{"compound": "Sc5Al3N8", "space_group": "P4mm", "system": "neutral Al vacancy (site 2 of 2), 32-atom cell", "method": "MS-B86bl", "remark": "doubtful: the moment doesn't fit the electron count, so bands are partly filled on this k-mesh", "net spin moment of the cell [μB]": 1.125, "largest spin moment on one atom [μB]": 0.169}
{"compound": "PdH", "space_group": "Fm-3m", "experiment": "volume = 8.52 Å³/atom (diffraction)", "method": "GGA-PBE", "volume [Å³ per atom]": 8.8}